When rhombohedral AlB$_{6}$N$_{4}$P$_{3}$ in R3m (+3% biaxial strain in the (0001) plane) is calculated with AM05, the calculated bandgap energy is 0.21 eV.
We ran r2SCAN on beta-tellurium trioxide (+0.8% biaxial strain in the (10-10) plane) and found that its lowest q = 0 optical phonon frequency ν$_{opt}$ (minus sign if imaginary) is 220.3 cm^-1, its relative permittivity ε$_{r}$ (electronic contribution, averaged over directions) is 4.597 and its isotropically averaged refractive index n(λ → ∞) is 2.144.
We ran r2SCAN on CeGdOs2P2O2 in P4mm and found that its net magnetization is 0.79 Bohr magnetons per atom.
We ran r2SCAN on monoclinic gadolinium molybdate in C2/c (at 300 K) and found that its lattice heat conductivity is 0.96 W/m·K, its lattice thermal conductivity κ$_{pure}$ of isotopically pure material is 0.96 W/m·K, its lattice thermal conductivity at a grain size of 100 nm is 0.93 W/m·K, its thermal diffusivity due to phonons is 0.43 mm²/s, its constant-volume heat capacity is 2.25 MJ/(m³ K) and its specific-heat-weighted anharmonic phonon linewidth in percent of frequency is 7.1.
We ran GW (G₀W₀@r2SCAN) on Ca2NBr in R-3m and found that its calculated E$_{g}$ (direct) is 4.12 eV, its quasiparticle weight at the valence band maximum is 0.75, its QP renormalization factor Z$_{CBM}$ is 0.82, its calculated energy gap including spin-orbit interaction is 4.10 eV and its calculated SOC-corrected minimum direct gap is 4.10 eV.
We ran r2SCAN+rVV10 with HSE06 band edges on hexagonal ZrB$_{2}$ (10$\bar{1}$1) deposited on cubic Y$_{2}$O$_{3}$ (110) (remark: this method failed a lab check: a barrier's change between two metals on one substrate) and found that its φ$_{Bn}$ is 1.18 eV and its φ$_{Bp}$ is 4.50 eV.
When orthorhombic BaSrMnTe$_{3}$ in Cmcm is calculated with r2SCAN+rVV10 and PBEsol+U, the frequency of the strongest IR mode is 122 cm^-1, the intensity of the strongest infrared line is 163 km/mol, the total integrated IR intensity is 794 km/mol and the maximum polar LO phonon wavenumber is 203 cm^-1.
When interstitial Se in In2TeSe2 in I41md is calculated with r2SCAN+rVV10 with HSE06 band edges (remark: further charges may be stable), the PL band width W(300 K) for hole capture by the -2 state is 0.33 eV.
We ran QSGW with the vertex on tetragonal barium triselenide in P$\bar{4}$2$_{1}$m and found that its bandgap E$_{g}$ (QSGW + vertex) is 2.47 eV and its minimum vertical gap E$_{g}$,dir at the vertex-corrected QSGW level is 2.55 eV. In the lab, it shows a band gap of 1.6 eV (powder, optical absorption edge) and a smallest direct gap of 1.7 eV (powder, optical absorption edge).
When triclinic C$_{32}$H$_{40}$Cl$_{4}$N$_{2}$Pd in P$\bar{1}$ is calculated with r2SCAN+rVV10, the first-neighbor distance r(H–C) is 1.08 angstrom, the first-neighbor distance r(C–C) is 1.39 angstrom, the first-neighbor distance r(N–C) is 1.49 angstrom and the first-neighbor distance r(Pd–Cl) is 2.32 angstrom.
We ran PBEsol on hexagonal Nb$_{4}$Co$_{6}$SiGe in P$\bar{6}$m2 (2 + 2 superlattice) and found that its DOS near E$_{F}$ (about ±0.4 eV) is 1.149 states/eV per atom.
When RbNpSbO6 in Imma is calculated with r2SCAN+U, the calculated bandgap energy is 1.91 eV.
We ran vdW-DF3-opt1 on rhombohedral Ge$_{3}$Bi$_{2}$SeTe$_{5}$ in R3m and found that its atomic volume is 29.0 Å³/atom.
We ran r2SCAN on Pb substituting for Al (site 3 of 3) in TiAl2 in Cmmm (1 in 24) and found that its DOS near E$_{F}$ (about ±0.4 eV) is 0.435 states/eV per atom.
We ran HSE06 on trigonal Ti$_{2}$SnS$_{6}$ in P$\bar{3}$m1 and found that its calculated E$_{g}$^dir is 1.316 eV.
We ran Boltzmann equation in r2SCAN+rVV10 on MgBe2Se3 in Cmc21 (temperature: 300) and found that its r2SCAN BTE lattice thermal conductivity at room temperature, averaged over x, y and z is 19.54 W/m·K, its lowest directional κ$_{L}$ at room temperature (r2SCAN, phonon BTE) is 18.18 W/m·K, its lattice thermal conductivity anisotropy ratio κ$_{max}$/κ$_{min}$ at room temperature (BTE, r2SCAN) is 1.12, its average phonon broadening relative to mode frequency at room temperature from the BTE with the r2SCAN functional is 0.54 % and its r2SCAN BTE coherent share of κ$_{lat}$ at room temperature is 0.67 %.
We ran r2SCAN+rVV10 on Sr2GeTe2S2 in P21/m and found that its ΔH$_{f}$ is -1.43 eV/atom.
We ran r2SCAN on Sc2CoIr3Si4 in P-4m2 and found that its 3d-projected local density of states at the Fermi level per eV per scandium atom is 0.91, its 3d-projected local density of states at the Fermi level per eV per cobalt atom is 0.66, its 5d-projected local density of states at the Fermi level per eV per iridium atom is 0.42 and its 3p-projected local density of states at the Fermi level per eV per silicon atom is 0.35.
When triclinic C$_{16}$H$_{10}$FNOS in P$\bar{1}$ is calculated with r2SCAN+rVV10, the N quadrupolar coupling constant C$_{Q}$ (absolute value) is 3.83 MHz, the highest zero-field quadrupole resonance frequency of the N nuclei is 3.24 MHz, the sulfur electric field gradient (V$_{zz}$) is 22.2 ×10²¹ V/m², the η of the EFG at S is 0.98, the S quadrupolar coupling constant C$_{Q}$ (absolute value) is 37.3 MHz and the highest zero-field quadrupole resonance frequency of the S nuclei is 21.4 MHz.
When tetragonal Sc$_{3}$ZrCo$_{4}$ in P4/mmm is calculated with r2SCAN, the atomic volume is 15.7 Å³/atom.
When a Re$_{3}$Sc gate electrode on ZrO$_{2}$ is calculated with r2SCAN (remark: a learned potential made the glass; this method failed a lab check: effective work function on HfO₂), the effective metal work function is 3.780 eV.
When the orthorhombic Zr$_{2}$Ni$_{2}$Si$_{3}$(010) surface in Cmcm is calculated with r2SCAN, the r2SCAN molecular adsorption energy of H$_{2}$O is -0.94 eV.
We ran r2SCAN on tetragonal SrTiAsF in P4/nmm and found that its net magnetization is 0.40 Bohr magnetons per atom.
We ran r2SCAN + spin-orbit coupling on CB electrons in orthorhombic barium perchlorate in Fddd and found that its maximum PF/τ at room temperature is 12 ×10¹⁰ W/(m K² s), its maximum PF/τ at 600 K is 23 ×10¹⁰ W/(m K² s) and its maximum PF/τ at 900 K is 29 ×10¹⁰ W/(m K² s).